DFT results

tetragonal CaCePa2O8 in I-4m2, no. 119 by r2SCAN -> valence-band hole effective mass within the ab plane 1.7 m0, hole effective mass along c 1.7 m0
tetragonal BaPdCuSb2 (100) in P4/nmm, no. 129, 4.7 Å thick film by LDA (remark: doubtful) -> D(E) averaged from about 0.2 eV below to about 0.2 eV above EF 0.440 states/eV per atom
orthorhombic V12IrGa3 in Pmmm, no. 47 by r2SCAN -> worst-axis resistivity scaling figure of merit ρ0 × λ 19.1 ×10⁻¹⁶ Ω m²
monoclinic CdZn2S3 in Cc, no. 9 by r2SCAN -> low-frequency dielectric constant 8.9
hexagonal GST-225 in P-3m1, no. 164, conduction electrons by r2SCAN+SOC (remark: The undoped crystal's own electrons and holes change the coefficient by 10 μV/K or more up to 10¹⁸ per cm³ at 300 K, up to 10¹⁹ at 600 K and up to 10²⁰ at 900 K, and the second set's often at heavier doping and lower temperature too. Those values, of which some even have their sign reversed, hang on the gap, and on giving electrons and holes the same relaxation time. r2SCAN usually makes a gap too narrow. HSE06 gives these bands a gap of 0.25 eV) -> Seebeck coefficient α for a doping density of 1e+21/cm³ at 600 K -96 μV/K
Sr2MgMoO6 in I4/m, O vacancy, site 4e at 0 0 0.26 by r2SCAN with HSE06 band edges (remark: further charges may be stable) -> zero-phonon line (ZPL) for hole capture at q = +1 2.61 eV, relaxation energy E_rel (hole capture, initial charge +1) 0.87 eV, ⟨ħω⟩ (h⁺ capture, initial q = +1) 79 meV, lower bound on the Huang–Rhys factor S for hole capture in charge state +1 10.9, ΔEb (classical, nonradiative hole capture, q = +1) 0.88 eV, luminescence band maximum for radiative capture of a hole by the defect with charge +1 1.75 eV
monoclinic ScGa2MoO6 in C2/c, no. 15 by r2SCAN+U -> principal component of the electric field gradient at the scandium site 2.02 ×10²¹ V/m², asymmetry parameter η of the Sc EFG tensor 0.87, magnitude of the Sc quadrupole coupling constant 10.7 MHz, frequency of the uppermost Sc NQR line 2.11 MHz, principal component of the electric field gradient at the gallium site -3.48 ×10²¹ V/m², asymmetry parameter η of the Ga EFG tensor 0.66
monoclinic K2Ag2CaCl6 in C2/m, no. 12 by r2SCAN+rVV10 -> convex hull distance ΔE_hull 69 meV per atom, atomisation energy per atom 3.45 eV atom⁻¹, D_calc 2.98 g/cc
Cs2TeI2Cl4 in I4/mmm by r2SCAN+rVV10 -> ab-plane effective electron mass 0.89 m0, effective electron mass in the c direction 0.18 m0
hexagonal YCO3F in P-62m, no. 189 by r2SCAN -> volume per atom 10.8 A^3/atom
La2NiMnO6 in R32 by r2SCAN+U -> magnetization M 0.00 μB per atom; vs observed: La2NiMnO6 (P21/c): net moment = 0.495 μB/atom (roughly, at 5 K, from the saturation magnetisation, on a polycrystal)
tetragonal Ti3PdAu in I4mm, no. 107 by r2SCAN -> N(EF) 0.57 per eV per atom
rhombohedral Ni2AuSn2Sb2 in R-3m, no. 166 by r2SCAN -> free-carrier plasma frequency 5.49 eV, rms band velocity at the Fermi level 7.26 ×10⁵ m/s, figure of merit ρ0λ 12.6 ×10⁻¹⁶ Ω m², smallest principal plasma frequency 4.77 eV, plasma frequency along the direction where it is highest 5.82 eV, ρλ product along the best axis 11.4 ×10⁻¹⁶ Ω m²
tetragonal CaMg6VO8 in P4/mmm, no. 123 by r2SCAN+U -> phonon free energy at 50 K 68 meV per atom, phonon free energy at 100 K 68 meV per atom, phonon free energy at 200 K 62 meV per atom, phonon free energy at 298 K 50 meV per atom, phonon free energy at 600 K -25 meV per atom, phonon free energy at 1000 K -179 meV per atom
trigonal BaGaGeH in P3m1, no. 156, mobile holes (h⁺) by HSE06+SOC -> peak relaxation-time-normalized power factor at 300 K with S at least 100 μV K⁻¹ in absolute value 4.7 ×10¹⁰ W/(m K² s), peak relaxation-time-normalized power factor at 600 K with S at least 100 μV K⁻¹ in absolute value 26 ×10¹⁰ W/(m K² s)
monoclinic CoSb2 in P21/c, temperature: 300 by Boltzmann equation in r2SCAN+rVV10 (remark: without scattering by electrons; metallic, and in good metals electrons carry most of the heat; the lattice part leaves out scattering by electrons, so may be too high) -> average κ_lat (r2SCAN+vdW, 300 K) 15.12 W m⁻¹ K⁻¹, smallest eigenvalue of the κL tensor at 300 K (r2SCAN-BTE) 11.01 W m⁻¹ K⁻¹, ratio of κL in the most conductive direction to that in the least conductive at 300 K (Boltzmann transport, r²SCAN) 1.62
hexagonal Ti3RhPdIn3 in P-6, no. 174 by r2SCAN -> Re εr at 633 nm wavelength -0.38, imaginary part of the relative permittivity at 633 nm 21
orthorhombic BaLaGa3O7 in Cmm2, no. 35 by r2SCAN -> compression modulus 105 GPa
triclinic MnSc2S2Se2 in P1, no. 1 by HSE06 -> lowest zone-center optical phonon frequency (negative if imaginary) 70.77 cm⁻¹
cubic Sc12Co6Ga in Im-3, no. 204 by r2SCAN -> logarithmic derivative of the magnetic moment with respect to volume 4.35, hydrostatic bulk modulus 75.1 GPa
monoclinic C11H13N2O5PZn in P21, no. 4 by r2SCAN+rVV10 -> convex hull distance ΔE_hull 164 meV per atom, atomisation energy per atom 4.88 eV atom⁻¹, D_calc 1.84 g/cc
half-Heusler ScAuSn in F-43m, no. 216, 119Sn Mössbauer resonance by r2SCAN -> δ(Sn) relative to CaSnO3 or SnO2 1.64 mm/s, quadrupole splitting (QS) at the Sn site 0.00 mm/s
orthorhombic CuNiAsS2 in Cmc21, no. 36 by r2SCAN -> imaginary part of the interband dielectric function at 0.5 eV 34, imaginary part of the interband dielectric function at 0.75 eV 32, imaginary part of the interband dielectric function at 1 eV 24, imaginary part of the interband dielectric function at 1.25 eV 24, imaginary part of the interband dielectric function at 1.5 eV 18, imaginary part of the interband dielectric function at 2 eV 16
Na2PuO2Cl4 in C2/m by r2SCAN -> convex hull distance ΔE_hull 33 meV per atom, atomisation energy per atom 3.94 eV atom⁻¹, D_calc 3.68 g/cc, ΔEf with SOC -2.162 eV atom⁻¹
tetragonal Ti4RhCu in P4/mmm, no. 123 by r2SCAN -> heat of formation -0.38 eV atom⁻¹
tetragonal MgV3Ru4 in P4/mmm, no. 123 by r2SCAN -> worst-axis resistivity scaling figure of merit ρ0 × λ 111 ×10⁻¹⁶ Ω m², transport spin polarisation 11 %
rhombohedral La3NiAu3 (02-21) in R-3, no. 148, non-spin-polarized by r2SCAN+rVV10 -> surface formation energy 1.10 J/m²
Pt2FeGa in P4/mmm by r2SCAN+SOC -> magnetocrystalline anisotropy K 6.12 MJ/m³, MCA energy 2.2 meV per magnetic atom
P-62m TaN(10-10) on P63/m Si3N4(10-10) by r2SCAN+rVV10 -> shortest distance across the interface 1.67 Å, dipole potential step across the interface -1.31 eV
ε-Ag3Sn in Pmmn, interstitial B by r2SCAN -> Eb of one added B atom -2.56 eV, V(host + one B atom) − V(host) 11.7 Å^3, net cell magnetic moment change ΔM for one added B atom 0.00 Bohr magnetons
Si2N2O (110) [Cmc21] on Ca3BN3 (110) [P4/mmm] by r2SCAN+rVV10 with HSE06 band edges -> barrier height for holes going from Si2N2O to Ca3BN3 -2.75 eV, barrier height for electrons going from Ca3BN3 to Si2N2O 2.61 eV
6H-BaTcO3 in P63/mmc by r2SCAN -> mean Ba Bader volume 21.4 Å^3, mean Tc Bader volume 10.2 Å^3, mean O Bader volume 12.0 Å^3